## Ti6N [C2/m]
DFT-r2SCAN results
atomic volume: 15.4 Å^3/atom

## rock-salt TiN [Fm-3m]
optB88-vdW results
bulk modulus K: 280 GPa
measured: bulk modulus 270 GPa (polycrystal, 298 K)

## Ba2InTaO6 [Fm-3m]
r²SCAN, averaged at 300 K results
direction-averaged hole mass: 2.14 m_e

## Ba<sub>2</sub>Ca<sub>3</sub>Sb<sub>3</sub>As [P6<sub>3</sub>/mcm]
DFT-r2SCAN results
crystallographic density D<sub>x</sub>: 4.41 g/cc
cohesive energy: 3.47 eV/atom
DOS(E<sub>F</sub>): 0.54 per eV per atom

## Ba<sub>3</sub>Co(CN)<sub>3</sub> [P6<sub>3</sub>/m]
DFT-r2SCAN results
κ<sub>L</sub> (avg., isotopically pure, 300 K, r2SCAN-BTE): 2.82 W m-1 K-1
four-phonon contribution to the total scattering rate of heat-carrying phonons at 300 K (BTE, r2SCAN): 15 %

## rock-salt ScN [Fm-3m]
DFT-PBEsol results
average DOS within approximately ±0.4 eV of the Fermi level: 0.041 states/eV per atom

## CoF<sub>2</sub> (cobaltous fluoride) [I-42d]
r²SCAN+U results
crystallographic density D<sub>x</sub>: 2.14 g/cc
energy relative to competing phases: 249 meV/atom
measured: CoF2 (P42/mnm): density 4.46 g/cm³ (298 K)

## Nb-Mo compound NbMo<sub>3</sub> [Cmmm]
DFT-r2SCAN results
frequency of the lowest Γ-point optical mode (negative values denote imaginary frequencies): 107.4 cm^-1

## LaAuAl4Ge2 [R-3m]
phonons alone in PBEsol, at 300 K results
electron mean free path λ (300 K): 14.3 nm

## CdCl2-type cadmium dibromide, 4 GPa
r²SCAN+D3(BJ) results
calculated energy band gap: 3.36 eV
measured: CdBr2 (R-3m) at ambient pressure: band gap 4.47 eV

## calcite-type iron(III) borate
r²SCAN+U results
maximum on-site magnetic moment: 4.05 μB
magnetisation μ<sub>0M</sub>: 0.00 T
energetic preference for ferromagnetism over the lowest-lying alternative ordering: -111 meV per magnetic atom
measured: ordered moment 4.7 μB (for Fe, 77 K), saturation magnetisation 0.0115 T (300 K, weak ferromagnetic moment)

## Zr2NbCN2 [I4mm]
DFT-PBEsol results
(ρλ)_ab: 7.040 10⁻¹⁶ Ω m²
ρλ product along [001]: 20.04 10⁻¹⁶ Ω m²
VRH Poisson's ratio: 0.245
longitudinal wave speed c<sub>L</sub> in a polycrystal: 8.158 km s⁻¹
transverse elastic wave velocity in the polycrystal: 4.742 km s⁻¹
Θ<sub>D</sub> (elastic): 691.3 K

## Al2AsSb [P-4m2], -2% biaxial strain in the (001) plane
DFT-PBEsol results
bulk modulus K: 67 GPa

## Ti<sub>3</sub>B<sub>4</sub>C [R-3m]
DFT-r2SCAN results
formation energy: -1.07 eV/atom

## Ga<sub>2</sub>AlN<sub>3</sub> (gallium aluminum nitride) [I-4m2]
HSE06@PBE results
calculated minimum direct energy gap: 3.761 eV
measured: Ga2AlN3 (alloy, P63mc): band gap 4.09 eV (film, photoluminescence peak)

## HgBeGeS<sub>4</sub> (0 0 1) [I-4]
HSE06, with the vacuum from r²SCAN results
surface HSE06 ionisation potential (IP): 7.17 eV
surface HSE06 electron affinity: 4.55 eV

## hexagonal La2O3 [P-3m1]
DFT-PBEsol results
formation energy: -3.52 eV/atom
measured: formation enthalpy -430.5 kcal/mol (298 K)

## GeF<sub>4</sub> (tetrafluorogermane) [I-43m]
rev-vdW-DF2 results
calculated energy band gap: 5.36 eV

## Ir<sub>2</sub>CoGe (iridium cobalt germanide) [I4/mmm], double counting: fixed, kelvin: 600
PBEsol+DMFT at 600 K with a fixed double counting, paramagnetic results
calculated paramagnetic-phase band gap from dynamical mean-field theory: 0.0 eV
m*/m<sub>band</sub> (DMFT): 2.3
coefficient of the T-linear electronic heat capacity per formula unit in DMFT: 25.9 mJ/(mol K²)
largest PM-state long-lived site magnetic moment along one axis calculated with DMFT: 1.1 μB
maximum instantaneous local moment along a single axis (DMFT): 1.68 μB

## Hg2Pd2Se3S [P1]
vdW-DF-cx results
crystallographic density D<sub>x</sub>: 8.28 g/cc

## RuTe<sub>2</sub> (ruthenium ditelluride) [Pa-3]
MS2 results
remark: doubtful: the gap is so narrow that the bands may be crossed or inverted
calculated minimum direct energy gap: 0.386 eV

## Pb3ZnSnGe4O14 [C2]
a hybrid's calculation of manganese's light (HSE06 ΔSCF on r²SCAN+U's structure, scaled to measurement) results
Mn²⁺ photoluminescence (PL) energy: 1.85 eV

## Pb<sub>5</sub>Sn<sub>5</sub>S<sub>6</sub>Te<sub>4</sub> [Cm], biaxial ε<sub>∥</sub> = -1.2%, (100) plane
DFT-PBE results
elastic strain energy: 2.395 meV/atom
average in-plane stress (tensile positive): -1.062 GPa

## TiW2 [I4/mmm]
DFT-PBEsol results
room-temperature resistivity: 11.9 uOhm cm